Simulation summary

| Compound | Space group | System | Method | Result | measured |
|---|---|---|---|---|---|
| film of Nb3Ga on CdSe(000-1) | - | - | r²SCAN | interface energy 0.13 J/m² | - |
| ScHfNiSi2 | C2/m, No. 12 | - | r²SCAN | states at the Fermi level per eV per atom of its element (Sc 3d) 0.45; states at the Fermi level per eV per atom of its element (Hf 5d) 0.57; states at the Fermi level per eV per atom of its element (Ni 3d) 0.46; states at the Fermi level per eV per atom of its element (Si 3p) 0.18 | - |
| aluminum tantalate | I41md, No. 109 | temperature: 300 | Boltzmann equation in PET-MAD, on a structure that the potential relaxed and DFT didn't | share of the lattice thermal conductivity that is tunnelling between modes at 300 K by the Boltzmann equation in a learned potential 5.14 %; share of the heat-carrying phonons' scattering that is by four-phonon collisions at 300 K by the Boltzmann equation in a learned potential 5.1 %; free path beyond which half of the heat is carried at 300 K by the Boltzmann equation in a learned potential 26.1 nm; lattice thermal conductivity along a at 300 K by the Boltzmann equation in a learned potential 9.06 W/(m K); lattice thermal conductivity along b at 300 K by the Boltzmann equation in a learned potential 9.06 W/(m K); lattice thermal conductivity along c at 300 K by the Boltzmann equation in a learned potential 13.34 W/(m K) | AlTaO4 (C2/m): thermal conductivity 3.9 W/(m K) (polycrystal, 94.5% dense, 298 K, laser flash with DSC heat capacity) |
| BaAg2S2 | I4/mmm | - | HSE06 | calculated least direct gap 2.02 eV; calculated band gap with spin-orbit coupling 1.91 eV | - |